DFT results

In the lab, unstrained AlAgSe2 (I-42d) shows a volume of 23.83 Å³/atom (diffraction). We ran GGA-PBEsol on AlAgSe2 (#156) (under biaxial strain of -0.5% in the (0001) plane) and found that its mean atomic volume is 20.7 Å³/atom.
When Cu3LiSiTe4 (#215) is calculated with GGA-PBEsol, the mean atomic volume is 23.4 Å³/atom.
We ran r2SCAN+rVV10 on SnGaIBr4 (#12) and found that its mean atomic volume is 43.4 Å³/atom.
When Sn4Ga2Ca3 (#12) is calculated with r²SCAN, the mean atomic volume is 27.5 Å³/atom.
When NiCu2SiO5 (#12) is calculated with r2SCAN+U, the mean atomic volume is 11.2 Å³/atom.
We ran DFT-LDA on TaRh2Al (P4/mmm) and found that its mean atomic volume is 14.0 Å³/atom.
We ran r²SCAN on RhSr (#63) and found that its mean atomic volume is 27.6 Å³/atom.
We ran HSE on Hg2Zn4Se4TeS (#8) and found that its mean atomic volume is 25.5 Å³/atom.